Simulation summary

silicon carbide (SiC) (Pbca); r²SCAN; V/N 10.4 Å^3/atom; vs experiment: SiC (R3m): volume 10.36 Å³/atom (diffraction)
LaMoO₃ (Pnma); r2SCAN+U; K0 177 GPa
CuSeS₃ (C2); r2SCAN+rVV10; magnetization M 0.00 μ_B/atom
Zn5SeS4 (I-4m2), S on Zn's site, site 4e at 0 0 0.2; r2SCAN with HSE06 band edges; ZPL energy for hole capture by the -1 charge state 1.93 eV; dFC (hole capture, initial charge state -1) 1.07 eV; PL band maximum ħω_max for radiative capture of a VBM hole in charge state -1 0.86 eV; emission FWHM at 300 K for hole capture in charge state -1 0.56 eV
LaMnCuSi₂ (I4̄m2); r²SCAN; per-atom electron population of the occupied La(5d) states 2.4; DOS-weighted average of E − EF over occupied La 5d states -2.84 eV; per-atom electron population of the occupied La(4f) states 0.2; DOS-weighted average of E − EF over occupied La 4f states -2.01 eV; per-atom electron population of the occupied Mn(3d) states 5.6; DOS-weighted average of E − EF over occupied Mn 3d states -3.12 eV
Ti₃O(112̄3) surface (P312), terminated by 3 Ti, with 2 O beneath; r²SCAN; E_vac − EF 3.78 eV
chalcopyrite magnesium germanium arsenide, molybdenum atom occupying a germanium lattice site, 1 in 8; HSE06; calculated widest DOS gap near the Fermi level EF 0.610 eV; calculated electronic gap between occupied and empty levels 0.559 eV
Sc₃NiIr₂Al₃ (P6̄2m); r²SCAN; real part of the relative permittivity at 633 nm -2.8; imaginary dielectric function ε2(633 nm) 18
Nb₂VC₂ (R3̄m); r2SCAN with the coupling to phonons; Sommerfeld constant γ from r2SCAN 5.63 mJ/(mol K²)
Sc₂ZrPd (P4/mmm); HSE06; DOS near EF (about ±0.2 eV) 0.884 states/eV per atom; mean Fermi speed 3.455 10⁵ m/s
ordered Ga₀.₅Al₀.₅P (P4̄m2); an estimate of the branch point (r2SCAN+rVV10); charge neutrality level (CNL) measured from the top of the valence band 0.70 eV
Mg₆NiO₈ (Fm3̄m), scandium atom occupying a nickel lattice site; the study of a defect (r2SCAN, along one configuration coordinate); full width at half-maximum (FWHM) of the defect-related PL band at 300 K 0.43 eV; defect Huang-Rhys factor S 5.7
Ag₂GeS₃ (Cmc2₁), vanadium atom occupying a germanium lattice site, in the growth that favours it most; r2SCAN with HSE06 band edges; ΔEf(q = +1) with the Fermi energy at the VBM -0.16 eV; ΔEf(q = 0) with the Fermi energy at the VBM 0.34 eV; ΔEf(q = -1) with the Fermi energy at the VBM 1.71 eV
CaMg6Si2 (P4/mmm); r²SCAN; average Bader charge of Ca 1.40 e; average Bader charge of Mg 0.57 e; average Bader charge of Si -2.41 e
YbGa₂Ge₃ (Cmc2₁); r²SCAN; formation enthalpy -0.36 eV atom⁻¹
Mn₂NiAl₃ (P4/mmm); HSE06 (remark: doubtful); V/N 14.3 Å^3/atom
barium triselenide (BaSe₃) (P4̄2₁m); r²SCAN; V/N 29.0 Å^3/atom; vs experiment: volume 28.15 Å³/atom (diffraction)
Co₂AlGe₂ (P2/m); r2SCAN+rVV10; K0 174 GPa
TlPbGeCl₅ (C2/c); r2SCAN+rVV10; per-atom electron population of the occupied Tl(6s) states 2.0; occupied Tl 6s band center relative to the valence band maximum -3.22 eV; per-atom electron population of the occupied Tl(6p) states 0.7; per-atom electron population of the occupied Pb(6s) states 2.0; occupied Pb 6s band center relative to the valence band maximum -6.35 eV; per-atom electron population of the occupied Pb(6p) states 1.2
SrSnS₂ (Pmc2₁); r2SCAN+rVV10; effective mass of electrons 0.23 mₑ
C₁₆H₁₂Mn₃N₂O₁₆ (P1̄); r2SCAN+rVV10 shifted to the HSE06 gap; calculated absorption onset energy minus bandgap 0.02 eV; threshold energy for direct absorption of 10 per micrometer 5.08 eV; α_dir(589 nm) 0.00 per μm; limiting efficiency of a 0.5-micrometre-thick solar cell based on the direct absorption spectrum 8.3 %
Sr₂Ca₆Ir (Fm3̄m); r²SCAN; elastic modulus c11 23.8 GPa; elastic modulus c12 13.0 GPa; elastic modulus c44 14.1 GPa
ordered CrAl₀.₅In₀.₅Se₃ (Cm), no spin; rev-vdW-DF2; V/N 20.8 Å^3/atom
CuRh3 (I4/mmm); optPBE-vdW; lowest optical phonon frequency at Γ (imaginary shown as negative) 164.4 1/cm